Calculations on Si3As4 in P-43m with r²SCAN yield a calculated band gap of 0.68 eV.
With r²SCAN, we obtain for the (011) facet of YAM (Y4Al2O9) (half a plane of O termination above half a plane of O and Al, from the bulk band edges) an E_vac − E_VBM of 6.55 eV.
With r2SCAN+SOC, we obtain for Mg3(BO3)2 in R-3c a hole-band spin splitting of 0.00 meV, a valence-band linear Rashba/Dresselhaus spin-splitting coefficient of 0.00 eV Å, a conduction-band spin splitting of 0.00 meV and a conduction band spin splitting parameter αc of 0.00 eV Å.
With HSE06, we obtain for the (001) surface of Ca4SiN4 in P21/c (ending in Ca over N, from the bulk band edges) a conduction band minimum below the vacuum level of -0.20 eV.
With HSE06, we obtain for SrLi2SiTe4 in I222 a calculated band gap of 1.31 eV.
Calculations on K3VO4 (potassium vanadium oxide) in I-42m with r²SCAN yield an atomic volume of 20.1 Å³/atom. When it is measured, the volume is 17.82 Å³/atom (diffraction).
With PBEsol, we obtain for UPSe in P4/nmm (+0.8% uniaxial strain along [001]) a net magnetic moment μ of 0.70 Bohr magnetons per atom. Experiment gives unstrained UPSe (I4/mmm) a saturation moment per atom of 0.3433 μB (5 K, spontaneous moment from easy-axis magnetisation).
Calculations on the (0001) facet of BaAl(BO3)F2 in P-62c (AlBO3 termination above F, from the bulk band edges) with r²SCAN yield a conduction band minimum below the vacuum level of 0.86 eV.
Calculations on Li2LuYSe4 (lithium lutetium yttrium selenide) in P2/m (in the Li2LaYSe4 lattice) with r²SCAN yield a calculated band gap of 2.16 eV.
With r2SCAN+rVV10, we obtain for RbBeTiSe3 (rubidium beryllium titanium selenide) in P2_1/m a net magnetic moment μ of 0.17 Bohr magnetons per atom.
Calculations on the (010) surface of Ba2Ge2Te5 in Pna21 (ending in Te over Ge, Te, Ba, Ba and Te, from the bulk band edges) with r2SCAN+rVV10 yield a conduction band minimum below the vacuum level of 3.85 eV.
With a learned potential, at 300 K with vibrations, on a structure that the potential relaxed and DFT didn't, we obtain for LiBeTiF7 in R3 a finite-temperature volume V at 300 K (MLIP, vibrations included) of 15.35 Å³/atom.
With vdW-DF2, we obtain for Hf2Fe6B (hafnium iron boride) in Fm-3m a D(E) averaged from about 0.2 eV below to about 0.2 eV above EF of 1.642 states/eV per atom, a spin polarization near the Fermi level of -47.65 % and a highest spin magnetic moment among all atomic sites of 0.903 Bohr magnetons.
With r²SCAN, we obtain for Sr2Cu6P5 (strontium copper phosphide) in I4/mmm a net magnetic moment μ of 0.00 Bohr magnetons per atom.
With r2SCAN+rVV10, we obtain for K2La2USe6 (potassium lanthanum uranium selenide) in C2/m a calculated minimum direct energy gap of 0.97 eV and a calculated band gap including spin-orbit coupling of 0.79 eV.
Calculations on the (103) facet of FeCuZn intermetallic in P4/nmm with r²SCAN yield an E_surf of 1.72 J m⁻².